olivine-type beryllium aluminium oxide, single point on the r2SCAN geometry by r²SCAN with independent particles and HSE06's gap, at long wavelengths -> refractive index 1.69, birefringence 0.00670 [experimental value: refractive index = 1.748 (chrysoberyl, natural mineral), size of the birefringence = 0.009 (chrysoberyl, single crystal, approximate)]
double perovskite strontium yttrium niobate by DFT-HSE06 (remark: of the electrons alone, at long wavelengths) -> refractive index 2.00, birefringence 0.00923
chalcopyrite cadmium germanium diphosphide (I-42d) by RPBE (remark: of the electrons alone, at long wavelengths) -> refractive index 3.59, birefringence 0.0845 [experimental value: refractive index = 3.15 (chalcopyrite, at 10600 nm), size of the birefringence = 0.0135 (at 2100 nm, optically positive, prism)]
GdScO3 (Pnma), on the r2SCAN structure by r²SCAN with independent particles and HSE06's gap, at long wavelengths -> refractive index 2.02, birefringence 0.0459 [experimental value: GdScO3 (Pnma): refractive index = 2.17 (film, ellipsometry at 400 nm)]